First-principles data

Compound	Symmetry	System	Functional	Remark	Result	expt.
CaIr2P2	P3221	-	r2SCAN meta-GGA	-	B/G 2.73; P-wave velocity VP 4.95 km/s; transverse speed of sound 2.46 km/s; Debye velocity 2.76 km/s; Debye temperature TD 314 K; κL,min 0.80 W/(m K)	-
C9H12N8	P-1	-	r2SCAN+rVV10	-	2p-projected electron count per C site in the occupied bands 2.4; occupied C 2p band centre relative to the VBM -5.01 eV; 1s-projected electron count per H site in the occupied bands 0.6; occupied H 1s band centre relative to the VBM -5.98 eV; 2p-projected electron count per N site in the occupied bands 3.8; occupied N 2p band centre relative to the VBM -4.06 eV	-
Bi2Se3 (bismuth triselenide)	C2/m	-	r2SCAN+SOC	The undoped crystal's own electrons and holes change the coefficient by 10 μV/K or more up to 10¹⁹ per cm³ at 600 K and up to 10²⁰ at 900 K, and the second set's often at heavier doping and lower temperature too. Those values, of which some even have their sign reversed, hang on the gap, and on giving electrons and holes the same relaxation time. r2SCAN usually makes a gap too narrow. HSE06 gives these bands a gap of 0.57 eV	undoped σ/τ along the least conducting axis at 300 K 0.00079 ×10¹⁸ per Ω m s; undoped σ/τ along the least conducting axis at 600 K 0.091 ×10¹⁸ per Ω m s; undoped σ/τ along the least conducting axis at 900 K 0.56 ×10¹⁸ per Ω m s	-
Sn3Te2Se	P-3m1	-	r2SCAN+rVV10	-	K0 50 GPa	-
Rb2AsCl5	I4mm	-	r2SCAN+rVV10	-	E_above_hull 23 meV/atom; cohesive energy 3.03 eV atom⁻¹; density 2.94 g/cm^3	-
Ca3LaRhO6	R-3c	n-type carriers	HSE06+SOC	-	highest power factor normalised by the relaxation time at 300 K 26 ×10¹⁰ W/(m K² s); highest power factor normalised by the relaxation time at 600 K 35 ×10¹⁰ W/(m K² s); highest power factor normalised by the relaxation time at 900 K 37 ×10¹⁰ W/(m K² s)	-
NdZn2Ge2(103)	I4/mmm	-	r2SCAN meta-GGA	-	WF 3.9 eV	-
V4W3Ru	Pmmm	-	r2SCAN meta-GGA	-	product of resistivity and electron mean free path along the least favourable axis 11.9 ×10⁻¹⁶ Ω m²	-
Ca2SiS4 (calcium thiosilicate)	Pnma	-	r2SCAN meta-GGA	-	mh* (Fröhlich model) 2.3 m₀; Fröhlich effective mass for electrons 1.4 m₀	-
Ba4SiGeO4Se4	Pm	-	DFT (PBEsol)	-	wavenumber of the lowest-lying optical phonon at the Brillouin zone centre (negative if imaginary) 45.98 cm⁻¹; ⟨ε∞⟩ 4.990; mean long-wavelength refractive index 2.234	-
Co2AuSi4	R-3m	-	r2SCAN meta-GGA	-	real part of the relative permittivity at 633 nm -1.0; absorptive part ε2 of the complex permittivity for 633 nm light 12	-
ordered AlAs0.25Sb0.75	I-42m	-	rSCAN	doubtful: it includes the strain energy of another functional's geometry	formation enthalpy -0.3 eV atom⁻¹	-
LuSbO4	P2/c	-	r2SCAN meta-GGA	-	electron effective mass 0.40 m₀	-
Ag2Mo2O7 (silver dimolybdate)	C2/m	-	HSE06 hybrid DFT	-	calculated E_gap 3.2 eV	Ag2Mo2O7 (P-1): band gap 2.63 eV (diffuse reflectance)
Ca10Sn6F	I-42m	-	r2SCAN meta-GGA	-	400–700 nm absorption cross section per volume of a sphere in water in the small-particle limit 16 μm²/μm³; 700–1350 nm absorption cross section per volume of a sphere in water in the small-particle limit 2.3 μm²/μm³	-
NdMnAsO	P4/nmm	-	r2SCAN meta-GGA	-	dNN(Nd–O) 2.34 Å; dNN(Mn–As) 2.54 Å	-